1. C12H12N2Te2 in P-1: HSE06+D3(BJ) calculated lowest direct bandgap 2.147 eV, mh* (harmonic average over directions) 1.312 mₑ
2. Mg2TiNb2In in Amm2, 1 + 1 superlattice: GGA-PBEsol density 5.869 g/cm^3, average nearest-neighbor distance 2.872 Å, lattice constant a 5.057 Å, cell length b 2.888 Å, c lattice constant 15.39 Å, average distance from Mg to its 12 nearest neighbors 2.981 Å
3. trigonal BiSe in P-3m1: r2SCAN+D4 atomic volume 30 Å3/atom [measured: BiSe (Fm-3m): volume = 26.87 Å³/atom (diffraction)]
4. (20-1)-oriented monoclinic LaY3O6 surface in C2, LaO2-terminated, with Y2O beneath, from the bulk band edges: r²SCAN surface IP 4.9 eV